With r2SCAN+U, we obtain for Ni2Mn3O8 (100) (C2/m) a surface ionization energy of 5.91 eV. With HSE06, we obtain for ZnIn2SnSb4 (100) (I-42m) (slab thickness = 12.8 Å) a surface ionization energy of 5.15 eV. Calculations on Ba2ZrTiO6 (110) (Fm-3m) (terminated by 2 O, with Ba2ZrTiO2 beneath, from the bulk band edges) with r2SCAN yield a surface ionization energy of 6.46 eV. With HSE06, we obtain for pseudobrookite-type MgTi2O5 (100) (MgTi2O5-terminated, with MgTi2O5 beneath, from the bulk band edges) a surface ionization energy of 7.72 eV. Calculations on Ag3PO4 (10-1) (C2/c) (terminated by half a plane of Ag, with O beneath, from the bulk band edges) with HSE06 yield a surface ionization energy of 5.90 eV. With HSE06, we obtain for BaCrF4 (101) (I4/mcm) (terminated by half a plane of Cr, with F beneath, from the bulk band edges) a surface ionization energy of 5.45 eV. Calculations on Pb2HgCrO6 (001) (P-1) (O-terminated, with PbO beneath, from the bulk band edges) with r2SCAN+rVV10 yield a surface ionization energy of 6.57 eV. Calculations on B2F4 (011) (P2_1/c) with r2SCAN+rVV10 yield a surface ionization energy of 8.81 eV. Calculations on the (101) surface of CaCrP2O7 (P-1) (ending in 2 O over Cr, from the bulk band edges) with HSE06 yield a surface ionization energy of 6.29 eV. Calculations on the (20-1) surface of Bi3In5S12 (C2/m) (ending in half a plane of In over 2 S, from the bulk band edges) with r2SCAN yield a surface ionization energy of 6.80 eV. Calculations on a sheet of ZrSe2 (P-6m2) (2-layer slab) with HSE06+D3 yield a surface ionization energy of 6.06 eV. Experiment gives ZrSe2 (P-3m1) a surface ionisation energy of 6.12 eV (single crystal, (001) face, photoemission). With r2SCAN, we obtain for the (110) face of SrAlO(BO3) (Pccn) (O-terminated, with O beneath, from the bulk band edges) a surface ionization energy of 7.42 eV. With r2SCAN, we obtain for the (210) surface of MgB4O7 (Cmcm) (ending in O (out of B3O6) over BO, B2O3 (out of B3O6), Mg, BO3 (out of B3O6), BO, B3O5 (out of B3O6) and Mg, from the bulk band edges) a surface ionization energy of 8.56 eV. With r2SCAN+rVV10, we obtain for Pb3P2S8 (110) (P2_13) (S-terminated, with half a plane of Pb2S4, S, P, S, Pb, Pb and S beneath, from the bulk band edges) a surface ionization energy of 6.05 eV. Calculations on the (010) surface of RuMo2S4 (P-1) (ending in S over MoS, from the bulk band edges) with r2SCAN yield a surface ionization energy of 5.24 eV. Calculations on InCrO4F (001) (C2/m) (F-terminated, with InO2 beneath, from the bulk band edges) with r2SCAN yield a surface ionization energy of 9.59 eV. With r2SCAN+rVV10, we obtain for MgCdGe2As4 (001) (I-4) (terminated by half a plane of As, with CdGe beneath, from the bulk band edges) a surface ionization energy of 5.25 eV. With r2SCAN+D3(BJ)-ATM, we obtain for KO (110) (Cmce) (slab thickness = 4.8 Å) a surface ionization energy of 2.29 eV. With HSE06, we obtain for the (001) face of celestite (SrSO4) (O-terminated, with O and Sr beneath, from the bulk band edges) a surface ionization energy of 8.68 eV. With r2SCAN+rVV10, we obtain for CaLaCuTe3 (110) (P2_1/m) (slab thickness = 7.7 Å) a surface ionization energy of 4.51 eV. With r2SCAN, we obtain for the (11-20) surface of Sr6ScGa(BO3)6 (R-3) a surface ionization energy of 3.87 eV. With r2SCAN+D3(BJ)-ATM+SOC, we obtain for BiAsSe (110) (Pnma) (slab thickness = 8.7 Å) a surface ionization energy of 4.90 eV. With HSE06, we obtain for M-type GdTaO4 (010) (C2/c) (terminated by 2 O, with Gd beneath, from the bulk band edges) a surface ionization energy of 8.45 eV. Calculations on AgCuIn2S4 (103) (I-42m) (terminated by half a plane of Ag, with S beneath, from the bulk band edges) with r2SCAN yield a surface ionization energy of 5.31 eV.